First-principles data

Compound; Space group; System; experiment; Theory; Remark; Result
TaAg2KS4; No. 40; -; -; HSE06; -; theoretical smallest direct gap 3.10 eV
FrLi5B2O6; No. 15; -; -; HSE06; -; "theoretical smallest direct gap 4.85 eV; theoretical band gap including spin-orbit coupling 4.85 eV; theoretical spin-orbit-corrected direct band-gap energy 4.85 eV"
WZr3N6; No. 206; -; -; HSE06; -; "theoretical smallest direct gap 1.86 eV; theoretical band gap including spin-orbit coupling 1.83 eV"
WNiBa2O6; No. 225; -; band gap 3.2 eV (powder, UV-visible diffuse reflectance); HSE06; -; theoretical smallest direct gap 4.72 eV
zircon-type VEuO4; -; -; -; HSEsol; -; theoretical smallest direct gap 3.56 eV
CaCN2; No. 166; -; -; GW (G0W0@r2SCAN); -; "theoretical smallest direct gap 6.61 eV; quasiparticle weight at the valence band maximum 0.80; quasiparticle weight at the conduction band minimum 0.86"
Zn4CdSe4S; No. 44; -; -; HSE06; -; "theoretical smallest direct gap 2.30 eV; theoretical band gap including spin-orbit coupling 2.21 eV"
RhMnBaO6; No. 149; -; -; HSE06; -; theoretical smallest direct gap 1.24 eV
C30H30CoF6N6O2; No. 2; -; -; HSE06; -; theoretical smallest direct gap 3.62 eV
orthorhombic LuFeO3; Pnma; -; optical gap 2.06 eV (orthorhombic perovskite, powder, direct-transition Tauc fit, UV-vis absorbance); r2SCAN+rVV10; -; theoretical smallest direct gap 1.66 eV
RbZnI3; Cmc21; -; -; HSE06; -; "theoretical smallest direct gap 4.06 eV; theoretical band gap including spin-orbit coupling 3.77 eV"
GdSiBO5; No. 144; -; -; r2SCAN; -; theoretical smallest direct gap 4.34 eV
Sn2GaKF8; No. 2; -; -; HSE06; -; "theoretical smallest direct gap 4.92 eV; theoretical band gap including spin-orbit coupling 4.80 eV; theoretical spin-orbit-corrected direct band-gap energy 4.90 eV"
AlCuIrNb; No. 216; -; -; HSE06; -; "theoretical smallest direct gap 1.57 eV; theoretical band gap including spin-orbit coupling 0.50 eV; theoretical spin-orbit-corrected direct band-gap energy 1.45 eV"
PbScO5As; No. 15; -; -; r2SCAN; -; "theoretical smallest direct gap 3.94 eV; theoretical band gap including spin-orbit coupling 3.56 eV"
TiCu2Rb2S4; No. 132; r²SCAN-relaxed geometry; -; r2SCAN0; -; theoretical smallest direct gap 3.92 eV
LaP5; No. 11; -; -; HSE06; -; "theoretical smallest direct gap 1.35 eV; theoretical band gap including spin-orbit coupling 0.45 eV"
KPN2; No. 122; -; -; r2SCAN; -; theoretical smallest direct gap 4.43 eV
SnRuCoV; No. 216; -; -; HSE06; -; theoretical smallest direct gap 0.70 eV
KTbMgBr6; P-31c; -; -; HSE06; 4f levels left out; theoretical smallest direct gap 5.56 eV
C12H24Br8Fe3N24; No. 147; -; -; r2SCAN+rVV10; -; theoretical smallest direct gap 0.72 eV
BeHg3Se4; No. 121; -; -; HSE06; -; "theoretical smallest direct gap 0.80 eV; theoretical band gap including spin-orbit coupling 0.68 eV; theoretical spin-orbit-corrected direct band-gap energy 0.68 eV"
KICl2; No. 62; -; -; HSE06; -; theoretical smallest direct gap 3.38 eV
Ca4Ti4O11; P1; -; -; HSE06; -; theoretical smallest direct gap 0.91 eV